Compound  Symmetry  System  measured  Functional  Remark  Result
Zr2Ni  C2/m, monoclinic  -  -  r²SCAN  -  elastic constant C44 46.9 GPa; elastic constant C55 58.6 GPa; elastic constant C66 30.8 GPa; elastic constant C15 -4.0 GPa; elastic constant C25 3.3 GPa; elastic constant C35 12.8 GPa
BaCo2Pb2  I4/mmm, tetragonal  -  -  r²SCAN  -  magnetization M 0.58 Bohr magnetons per atom
SrMgAsF  P4/nmm, tetragonal  (101) surface plane, outermost layer Sr, subsurface MgF, from the bulk band edges  -  r²SCAN  -  valence band maximum below the vacuum level 3.20 eV
Sc3NiPd2  P4/mmm, tetragonal  -  -  r²SCAN  metallic, and in good metals electrons carry most of the heat  electron thermal conductivity ke at room temperature (WF law) 63 W/mK; K/μ 2.75; longitudinal wave velocity 5.19 km s⁻¹; transverse speed of sound 2.57 km s⁻¹; average acoustic velocity 2.88 km s⁻¹; Debye temperature (ΘD) 333 K; amorphous limit of the lattice thermal conductivity 0.86 W/mK
Mg8IrGa2  C2/m, monoclinic  -  -  r²SCAN  -  PDOS(EF) of iridium 5d orbitals per eV per atom of Ir 0.24; PDOS(EF) of gallium 4s orbitals per eV per atom of Ga 0.037; PDOS(EF) of gallium 4p orbitals per eV per atom of Ga 0.71
HfPt2Cu  I4/mmm  -  -  r²SCAN  -  imaginary part of the interband dielectric function at 0.5 eV 1.3; imaginary part of the interband dielectric function at 0.75 eV 2.5; imaginary part of the interband dielectric function at 1 eV 4.0; imaginary part of the interband dielectric function at 1.25 eV 18; imaginary part of the interband dielectric function at 1.5 eV 25; imaginary part of the interband dielectric function at 2 eV 21
Nb6Zn7  R-3m, rhombohedral  -  -  r²SCAN  -  elastic constant C11 299 GPa; elastic constant C12 89.4 GPa; elastic constant C13 93.2 GPa; elastic constant C33 311 GPa; elastic constant C44 91.1 GPa; elastic constant C14 -2.0 GPa
MgPb2I6  C2/m, monoclinic  -  -  LDA  -  calculated minimum direct energy gap 2.382 eV
AlN  R-3, rhombohedral  -  AlN (wurtzite, P63mc): band gap 6.2 eV (300 K, direct)  HSE  -  calculated E_gap 4.68 eV
MgPd5As  P4/mmm, tetragonal  -  -  r²SCAN  -  imaginary part of the interband dielectric function at 3 eV 11; imaginary part of the interband dielectric function at 5 eV 4.5
D022 VPd3  I4/mmm, tetragonal  vacancy-mediated Pd self-diffusion, path: the easiest  -  r2SCAN on a learned potential's paths  -  migration barrier 1.15 eV
Sr2Nb5O9(001) [P4/mmm] deposited on Nd2S3(101) [Pnma]  -  -  -  r2SCAN+rVV10  this method failed a lab check: work of separation  work per unit area to separate the interface into two free surfaces 1.34 J/m2
zinc-blende InP  F-43m  Se on P's site next to Si on In's site  -  HSE  at or just beyond a band edge in HSE06  (0/2+) level relative to the valence band maximum 1.36 eV; (0/2+) level's depth below the conduction band minimum -0.01 eV
BaCrF4  I4/mcm, tetragonal  -  -  r2SCAN+U  -  me* (DOS) 0.45 m_0; CB effective density of states at room temperature 7.7e+18 cm^-3; energy separation to the next conduction band of the same spin 1.70 eV; energy of the opposite-spin conduction band minimum above the CBM 0.22 eV; hole eff. mass 21 m_0; hole DOS effective mass 17 m_0
orthorhombic TcF6  -  -  -  r2SCAN+rVV10 shifted to the HSE06 gap  -  calculated onset energy in excess of the band gap Eg 0.05 eV; E_onset (direct absorption, α = 10/μm) 1.95 eV; direct-transition absorption coefficient α(589 nm) 26 per μm; η_max of an ideal 0.5 μm thick solar cell (direct transitions only) 14.3 %
BeTiN2  Pna21, orthorhombic  -  -  HSE  -  calculated smallest valence-to-conduction band separation at the same k-point 3.56 eV
Ca2OCl2  Ibam  -  -  r²SCAN  -  volume per atom 21.4 A^3/atom
CsMnZr6I14  Cmce, orthorhombic  -  volume 34.61 Å³/atom (diffraction)  r2SCAN+rVV10  -  volume per atom 34.8 A^3/atom
AgTaTeO6  P-31c, trigonal  -  -  r2SCAN + SOC  The undoped crystal's own electrons and holes change the coefficient by 10 μV/K or more up to 10¹⁹ per cm³ at 900 K, and the second set's often at heavier doping and lower temperature too. Those values, of which some even have their sign reversed, hang on the gap, and on giving electrons and holes the same relaxation time. r2SCAN usually makes a gap too narrow. HSE06 gives these bands a gap of 2.26 eV  a-axis Seebeck coefficient αa (undoped, T = 600 K) -803 uV/K; a-axis Seebeck coefficient αa (undoped, T = 900 K) -582 uV/K; intrinsic Seebeck coefficient along the c axis at 600 K 915 uV/K; intrinsic Seebeck coefficient along the c axis at 900 K 709 uV/K
Fe3NiS6  R-3, rhombohedral  -  -  r²SCAN  -  average DOS within approximately ±0.2 eV of the Fermi level 0.474 states/eV per atom; DOS spin polarization near EF -19.39 %; largest local magnetic moment (spin contribution) 1.545 μB
MgHg4Te5  I-4m2  (001) surface, ending in half a plane of Hg over Te, Hg, Te, Hg, Te and Hg, from the bulk band edges  -  r2SCAN+rVV10  -  E_vac − E_CBM 4.90 eV
LaYPd2  P4/mmm, tetragonal  -  -  PET-OMat-S (machine-learned potential)  -  VRH shear modulus G 19.77 GPa; E_VRH 54.64 GPa; elastic tensor component C11 108.4 GPa; elastic tensor component C12 61.28 GPa; elastic tensor component C13 59.22 GPa; elastic tensor component C33 118.0 GPa
AgGaGeS4  I-4  -  -  GGA-PBEsol  -  formation energy -0.46 eV atom⁻¹
C12H6N2O2S  P21/c  at 2 GPa  -  LDA  -  effective mass of electrons 3.76 m_0